crystal  symmetry  case  method  remark  result  expt.
Zr3Ge2  P4/mbm  -  r2SCAN meta-GGA  -  optical dielectric constant (real part, 633 nm) 5.9; ε_2 at 633 nm 18  -
Ge2MgO6Zn  R3, #146  -  PET-OMAD-S (machine-learned potential)  -  Voigt–Reuss–Hill shear modulus 78.39 GPa; E_VRH 204.6 GPa; highest zone-center phonon frequency of the computed cell 678.0 cm-1; ΔH_mix relative to MgGeO3 (R-3) and ZnGeO3 (R-3) -4.179 meV atom⁻¹; polycrystalline Poisson's ratio ν (Hill average) 0.305; longitudinal wave speed c_L in a polycrystal 7.079 km s⁻¹  -
BiO6RhSr3  R-3c, #167  -  r2SCAN shifted to the HSE06 gap with spin–orbit coupling  -  n(E ⊥ c) at 589 nm 2.34; index of refraction along c at a wavelength of 589 nm 2.67  -
In3MgSr2  Cm, #8  -  optB88-vdW  -  theoretical E_gap 0.00 eV  -
C15 TaV2  -  -0.8% biaxial strain in the (111) plane  r2SCAN meta-GGA  -  lowest ω_opt(Γ) (< 0 if imaginary) 156.8 cm-1  -
Co7Cs16Li16O32S  P1, #1  -  r2SCAN+U  the magnetic order is undecided  maximum local magnetic moment 2.95 Bohr magnetons; magnetization 0.05 T; min(E_non-FM) − E_FM -4 meV per magnetic atom  -
CsIF6  R-3m  -  r2SCAN meta-GGA  -  volume per atom 19.9 Å³/atom  -
Sc4In2O9  P-3c1, no. 165  dysprosium substituting for indium, optimal growth conditions for forming the defect  r2SCAN with HSE06 band edges  further charges may be stable  ΔH_f (E_F = E_VBM + E_g/2) 0.14 eV  -
C6H18N8O6Se2  P-1  -  r2SCAN+D3(BJ)  -  Voigt–Reuss–Hill shear modulus 10.44 GPa; E_VRH 27.05 GPa; polycrystalline Poisson's ratio ν (Hill average) 0.295  -
BeCd4Te5  I-4, #82  -  r2SCAN+rVV10  -  net spin moment 0.00 μB per atom  -
BiO6PdSr2  P21/c, #14  -  r2SCAN meta-GGA  -  imaginary part of the interband dielectric function at 3 eV 5.8; imaginary part of the interband dielectric function at 5 eV 2.2  -
AgBiCa  F-43m, #216  -  PET-OMAD-S (machine-learned potential)  -  longitudinal wave speed c_L in a polycrystal 3.254 km s⁻¹; v_t (polycrystal) 1.779 km s⁻¹; θ_D^el 197.1 K  AgBiCa (P63mc): Debye temperature 185 K (single crystal, calorimetric, low-temperature Cp/T fit with T^3 and T^5 terms)
Ni2ZnGa  P4/mmm  -  r2SCAN meta-GGA  -  formation energy per atom -0.32 eV per atom  -
CuF2Hf  P2/c, #13  -  r2SCAN meta-GGA  -  formation energy per atom -2.52 eV per atom  -
In6O12W  R-3, #148  -  G0W0 from r2SCAN (with r2SCAN's spin-orbit coupling added)  -  theoretical min. direct gap (G0W0, incl. SOC) 3.92 eV; theoretical direct QP gap minus fundamental QP gap (G_0W_0, SOC included) 0.16 eV  -
Cu3LiMnSe4  P-43m, #215  neutral antisite copper on the manganese sublattice (Cu_Mn), 36-atom cell  PBEsol+DMFT  -  maximum long-time d-shell magnetic moment in the paramagnetic phase 3.755 Bohr magnetons; highest instantaneous on-site magnetic moment of the d electrons 3.890 Bohr magnetons  -
CsCl-type CoSi  Pm-3m  +2.25% shear strain between [001] and [110]  PET-OMat-S (machine-learned potential)  -  lowest ω_opt(Γ) (< 0 if imaginary) 241.6 cm-1  -
Cs2GdNaP2  Ibam, #72  -  r2SCAN+rVV10  -  11 component of the elastic stiffness tensor in Voigt notation 48.1 GPa; 12 component of the elastic stiffness tensor in Voigt notation 17.0 GPa; 13 component of the elastic stiffness tensor in Voigt notation 8.2 GPa; 22 component of the elastic stiffness tensor in Voigt notation 39.3 GPa; 23 component of the elastic stiffness tensor in Voigt notation 16.3 GPa; 33 component of the elastic stiffness tensor in Voigt notation 52.1 GPa  -
Hf2Ir2Co2InAl  P-4m2  -  PET-OMat-S (machine-learned potential)  -  Voigt–Reuss–Hill shear modulus 64.34 GPa; E_VRH 172.3 GPa; C11 281.6 GPa; C12 92.09 GPa; C13 155.8 GPa; C33 231.1 GPa  -
C5H8LiNO4  P212121, #19  -  r2SCAN+rVV10  -  conduction-band effective mass 6.20 m₀  -
CrMoO8Sr4  C2/m, #12  at 300 K  r2SCAN+U  -  50% thermal conductivity accumulation frequency at 100 nm grain size 92 cm-1; 90% thermal conductivity accumulation frequency at 100 nm grain size 379 cm-1  -
GdNaS4Si  P21, #4  -  HSE06 hybrid DFT  -  theoretical minimum direct band gap 3.82 eV  -
InW3O9  P6mm  -  r2SCAN+U  -  net spin moment 0.03 μB per atom  -
Rb4Pu3HfS8  R-3m  -  r2SCAN+rVV10  -  total DOS at the Fermi energy calculated with SOC 0.79 per eV per atom  -